When Ba₃Br₅Cl [C2/c, #15] is calculated with r2SCAN+rVV10, the mean atomic volume is 36.7 A^3/atom.
When Cs₃IrCl₇ [P4/mbm, #127] is calculated with r2SCAN+rVV10, the mean atomic volume is 31.2 A^3/atom.
When AlNi₄Sb [F-43m, #216] is calculated with r²SCAN, the mean atomic volume is 12.7 A^3/atom.
When Hf₄Zn₂CN [P-3m1, #164] is calculated with r²SCAN, the mean atomic volume is 15.9 A^3/atom.
When Ag2GeS3 [Cmc21] (-2.4% uniaxial strain along [010]) is calculated with SOGGA, the mean atomic volume is 21.1 A^3/atom. When unstrained Ag2GeS3 (Cmc21) is measured, the volume is 22.06 Å³/atom (diffraction).
When NbTe₂ [R3m, #160] is calculated with vdW-DF-cx, the mean atomic volume is 25.9 A^3/atom. When NbTe2 (C2/m) is measured, the volume is 26.20 Å³/atom (diffraction).
We ran r²SCAN on brownmillerite-type Ca₂MnGaO₅ [Ima2, #46] and found that its mean atomic volume is 12.2 A^3/atom.
When TaIr₂Zn [I4/mmm, #139] is calculated with r²SCAN, the mean atomic volume is 14.8 A^3/atom.
When Na2Ba2B10O17(OH)2 [C2] is calculated with r²SCAN, the mean atomic volume is 10.2 A^3/atom. Experimentally, it has a volume of 10.20 Å³/atom (diffraction).
When As₂S₃ [Pnma, #62] is calculated with rVV10, the mean atomic volume is 22.7 A^3/atom. When As2S3 (P21/c) is measured, the volume is 23.38 Å³/atom (diffraction).
When Si4CSn3 [P-4m2] is calculated with GFN1-xTB (tight binding), the mean atomic volume is 21.9 A^3/atom.
When LaCoB [P4/nmm, #129] is calculated with r2SCAN+rVV10, the mean atomic volume is 17.8 A^3/atom.
When PtIn₂I₈ [C2/m, #12] is calculated with r2SCAN+rVV10, the mean atomic volume is 41.6 A^3/atom.
We ran r²SCAN on LaYAu₂ [Amm2, #38] and found that its mean atomic volume is 25.8 A^3/atom.
We ran HSE on BeHg₂Zn₂Se₅ [I-4m2, #119] and found that its mean atomic volume is 24.1 A^3/atom.
When Sr₄As₂ClBr [Cmmm, #65] (P2/m ordered phase, 62% dissimilar pairs) is calculated with PET-MAD-S 1.6+D3(BJ) (machine-learned potential), the mean atomic volume is 30.4 A^3/atom.